ScPtIn (P-62m, 9 atoms per cell, single crystal, single-crystal X-ray diffraction) | experimental | unit cell volume 171.8 Å³, or 19.08 Å³ per atom
TlYbS2 (alpha-NaFeO2 type, R-3m, hexagonal axes, 12 atoms per cell) | experimental | unit cell volume 313.7 Å³, or 26.15 Å³ per atom
C9H13Ga (P-1, 46 atoms per cell, 100 K, diffraction) | experimental | unit cell volume 445.4 Å³, or 9.68 Å³ per atom
K2NiF4 (I4/mmm, 14 atoms per cell, powder, 298 K, X-ray diffraction) | experimental | unit cell volume 209.9 Å³, or 14.99 Å³ per atom